{"compound": "V₃HfN₄", "space_group": "Pmm2", "method": "MACE-MPA-0 (machine-learned potential)", "lowest optical phonon at the zone centre (negative if imaginary) [cm⁻¹]": 37.55}
{"compound": "lead thiosilicate", "space_group": "Ama2", "method": "PET-OMAD-S (machine-learned potential)", "lowest optical phonon at the zone centre (negative if imaginary) [cm⁻¹]": 26.35}
{"compound": "Al₂Ga₃PAs₄", "space_group": "R3m", "system": "[112̄0] axis strained uniaxially by -0.8%", "method": "DFT (r2SCAN)", "lowest optical phonon at the zone centre (negative if imaginary) [cm⁻¹]": 48.78}
{"compound": "TiMo4AlC2", "space_group": "P-6m2", "method": "hybrid DFT (HSE06)", "lowest optical phonon at the zone centre (negative if imaginary) [cm⁻¹]": 52.02}
{"compound": "In₄S₄TeSe", "space_group": "Imm2", "method": "DFT (r2SCAN)", "lowest optical phonon at the zone centre (negative if imaginary) [cm⁻¹]": 35.62, "mean electronic relative permittivity": 4.966, "long-wavelength refractive index (mean over directions)": 2.228}
{"compound": "AuCaO₂", "space_group": "C2/m", "system": "in the SrAuO₂ lattice", "method": "DFT (PBEsol)", "lowest optical phonon at the zone centre (negative if imaginary) [cm⁻¹]": 47.44}
{"compound": "KRb₄H₅", "space_group": "R3̄m", "system": "(0001) plane strained biaxially by -1%", "method": "DFT (PBEsol)", "lowest optical phonon at the zone centre (negative if imaginary) [cm⁻¹]": 34.10, "mean electronic relative permittivity": 2.957, "long-wavelength refractive index (mean over directions)": 1.720, "birefringence (extraordinary less ordinary index)": 0.003}
{"compound": "Bi₂SnIn₂", "space_group": "C2/m", "system": "(100) plane strained biaxially by -1%", "method": "DFT (PBEsol)", "lowest optical phonon at the zone centre (negative if imaginary) [cm⁻¹]": 21.14}
{"compound": "In₅N₂PAs₂", "space_group": "R3m", "system": "(0001) plane strained biaxially by +0.8%", "method": "DFT (PBEsol)", "lowest optical phonon at the zone centre (negative if imaginary) [cm⁻¹]": 31.44}
{"compound": "Mg₈SeSTe₆", "space_group": "Pm", "system": "[010] axis strained uniaxially by -1%", "method": "hybrid DFT (HSE06)", "lowest optical phonon at the zone centre (negative if imaginary) [cm⁻¹]": 42.49}
{"compound": "Ag₄AuRh", "space_group": "Pmmm", "method": "DFT (r2SCAN)", "lowest optical phonon at the zone centre (negative if imaginary) [cm⁻¹]": 43.11}
{"compound": "Co₃FeCa₂Si₂P₂", "space_group": "C2", "system": "(001) plane strained biaxially by -2.4%", "method": "DFT (r2SCAN)", "lowest optical phonon at the zone centre (negative if imaginary) [cm⁻¹]": 180.9}
{"compound": "Cd3ZnSeTe3", "space_group": "R3m", "system": "-2.25% biaxial strain in the (10-10) plane", "method": "Stillinger-Weber (force field)", "lowest optical phonon at the zone centre (negative if imaginary) [cm⁻¹]": 39.40}
{"compound": "MgMnCo2", "space_group": "P4/mmm", "system": "-2.25% biaxial strain in the (001) plane, other dimensions held", "method": "DFT (r2SCAN)", "lowest optical phonon at the zone centre (negative if imaginary) [cm⁻¹]": 204.7}
{"compound": "In₂B₄N₃P₃", "space_group": "C222", "method": "DFT (PBEsol)", "lowest optical phonon at the zone centre (negative if imaginary) [cm⁻¹]": -85.90}
{"compound": "Mo₂SrBaO₈", "space_group": "Pm", "system": "(100) plane strained biaxially by +1.6%", "method": "PET-OMAD-S (machine-learned potential)", "lowest optical phonon at the zone centre (negative if imaginary) [cm⁻¹]": 31.65}
{"compound": "Sb2S3", "space_group": "Pmn21", "method": "optB88-vdW", "lowest optical phonon at the zone centre (negative if imaginary) [cm⁻¹]": 29.25}
{"compound": "SnCl₃", "space_group": "R3̄", "method": "HSE06+D3", "lowest optical phonon at the zone centre (negative if imaginary) [cm⁻¹]": 23.32}
{"compound": "Ru₂LaGeP", "space_group": "I4mm", "system": "(001) plane strained biaxially by -1%", "method": "SevenNet-0 (machine-learned potential)", "lowest optical phonon at the zone centre (negative if imaginary) [cm⁻¹]": 64.47}
{"compound": "beta-trigermanium tetranitride", "system": "P = 5 GPa", "expt.": "Ge3N4 (Fd-3m) at ambient pressure: refractive index 2.4 (Brillouin scattering combined with laser ultrasonics)", "method": "DFT (PBEsol)", "lowest optical phonon at the zone centre (negative if imaginary) [cm⁻¹]": 105.1, "mean electronic relative permittivity": 5.077, "long-wavelength refractive index (mean over directions)": 2.253, "birefringence (extraordinary less ordinary index)": 0.028}
{"compound": "Ba₂PI", "space_group": "R3̄m", "method": "PET-OMat-S (machine-learned potential)", "lowest optical phonon at the zone centre (negative if imaginary) [cm⁻¹]": 48.58, "mean lattice thermal conductivity at 300 K [W/(m K)]": 1.266, "lattice thermal conductivity across the c axis at 300 K [W/(m K)]": 1.491, "lattice thermal conductivity along the c axis at 300 K [W/(m K)]": 0.815, "mean lattice thermal conductivity at 300 K with a single isotope of each element [W/(m K)]": 1.268}
{"compound": "ScGeIO6", "space_group": "P312", "system": "on the lattice of ScPbIO6", "method": "DFT (PBEsol)", "lowest optical phonon at the zone centre (negative if imaginary) [cm⁻¹]": -154.2}
{"compound": "GaPV₂O₈", "space_group": "C2/m", "system": "in the AlGaV₂O₈ lattice", "method": "DFT (r2SCAN)", "lowest optical phonon at the zone centre (negative if imaginary) [cm⁻¹]": 131.2}
{"compound": "Hg₂Cd₃MgTe₆", "space_group": "P3m1", "system": "[11̄00] axis strained uniaxially by +3.6%", "method": "DFT (PBEsol)", "remark": "doubtful: differences from other cells or methods may come from unequal k-meshes, smearings or other settings", "lowest optical phonon at the zone centre (negative if imaginary) [cm⁻¹]": 16.12}
{"compound": "AgCa", "space_group": "Cmcm", "system": "in the YAg lattice", "method": "DFT (PBEsol)", "lowest optical phonon at the zone centre (negative if imaginary) [cm⁻¹]": 84.96}
{"compound": "carborundum", "space_group": "Imm2", "system": "(100) plane strained biaxially by +0.8%", "expt.": "unstrained SiC (4H, P63mc): thermal conductivity 4.9 W/(cm K) (298 K, high purity)", "method": "DFT (r2SCAN)", "lowest optical phonon at the zone centre (negative if imaginary) [cm⁻¹]": 271.9, "mean lattice thermal conductivity at 300 K [W/(m K)]": 206.1, "mean lattice thermal conductivity at 300 K with a single isotope of each element [W/(m K)]": 225.1}
{"compound": "LiGdPtGe2", "space_group": "I-4m2", "method": "DFT (r2SCAN)", "lowest optical phonon at the zone centre (negative if imaginary) [cm⁻¹]": 83.69}
{"compound": "Zn₂NiRh", "space_group": "P4/mmm", "method": "vdW-DF3-opt2", "lowest optical phonon at the zone centre (negative if imaginary) [cm⁻¹]": 78.14}
{"compound": "ZnSiAsSb", "space_group": "Cc", "method": "DFT (r2SCAN)", "lowest optical phonon at the zone centre (negative if imaginary) [cm⁻¹]": 69.16}
{"compound": "Cd₇MgO₈", "space_group": "P3m1", "method": "DFT (PBEsol)", "lowest optical phonon at the zone centre (negative if imaginary) [cm⁻¹]": 44.66, "mean lattice thermal conductivity at 300 K [W/(m K)]": 6.517, "lattice thermal conductivity across the c axis at 300 K [W/(m K)]": 5.897, "lattice thermal conductivity along the c axis at 300 K [W/(m K)]": 7.757, "mean lattice thermal conductivity at 300 K with a single isotope of each element [W/(m K)]": 6.674}
{"compound": "Al₇P₄Sb₃", "space_group": "R3m", "method": "PET-OMAD-S (machine-learned potential)", "lowest optical phonon at the zone centre (negative if imaginary) [cm⁻¹]": 33.96}
{"compound": "calcium fluosilicate", "space_group": "R3̄", "method": "DFT (PBEsol)", "lowest optical phonon at the zone centre (negative if imaginary) [cm⁻¹]": 54.87, "mean electronic relative permittivity": 1.904, "long-wavelength refractive index (mean over directions)": 1.380, "birefringence (extraordinary less ordinary index)": 0.002}